Computed values

With DFT-PBEsol, we obtain for orthorhombic NbBeZn [No. 74] an electron-phonon-coupling-weighted log-average phonon energy of 25.6 meV and an electron–phonon coupling constant times mean square phonon energy of 230 meV².

Calculations on Mn2OF2 [I41/amd] with a learned potential, which relaxed it where DFT didn't yield a volume V from ML-potential-only geometry optimization of 13.46 Å³ per atom, a formation energy from geometry optimization with a machine learning interatomic potential alone of -2.502 eV/atom and a ΔE_hull from MLFF-only structural relaxation of 107 meV per atom.

Calculations on rhombohedral In2SeS [No. 160] with PET-OMAD-S+D3(BJ) (machine-learned potential) (remark: without LO-TO splitting) yield a highest optical phonon frequency at Γ of 275 cm-1.

With DFT-r2SCAN, we obtain for FeNiBe2 [P4/mmm] a density of 6.05 g/cm3, a formation energy ΔEcp relative to the most competing phases of 42 meV per atom, an atomization energy per atom of 4.51 eV/atom and a D(EF) of 0.36 per eV per atom.

Calculations on cubic CsAu (cesium auride) [No. 221] (under biaxial strain of -0.5% in the (001) plane) with DFT-PBEsol yield a calculated Eg of 0.77 eV. As measured, unstrained CsAu (Pm-3m) has an optical gap of 2.6 eV (optical absorption).

With r2SCAN+rVV10, we obtain for Ga3AlSb4 [P-43m] an enthalpy of formation of -0.21 eV/atom.

With r2SCAN+rVV10, we obtain for rhombohedral MgAl2Se4 [No. 166] a total magnetic moment per atom of 0.00 μ_B/atom.

With DFT-r2SCAN, we obtain for tetragonal Pd4CuInSi [No. 123] a density of 9.83 g/cm3, a formation energy ΔEcp relative to the most competing phases of 11 meV per atom, an atomization energy per atom of 4.44 eV/atom and a D(EF) of 0.20 per eV per atom.

Calculations on rhombohedral KCu4Sb2 [No. 166] with DFT-r2SCAN yield a density of 6.17 g/cm3, a formation energy ΔEcp relative to the most competing phases of 6 meV per atom, an atomization energy per atom of 3.24 eV/atom and a D(EF) of 0.24 per eV per atom.

Calculations on trigonal BaMg2Sb2 [No. 164] (under biaxial strain of -0.8% in the (0001) plane) with HSE06@PBE yield a calculated Eg of 1.40 eV.

With r2SCAN+U, we obtain for orthorhombic MnVO3 [No. 63] an enthalpy of formation of -2.33 eV/atom.

Calculations on Ag5Hg4P8Cl5 [C2/m] with an independent-particle absorption spectrum (r2SCAN+rVV10, shifted to HSE06's gap) yield a double refraction for 589 nm light of 0.348, an index of refraction at 589 nm of 2.95 and a calculated absorption onset relative to the band gap of 0.57 eV.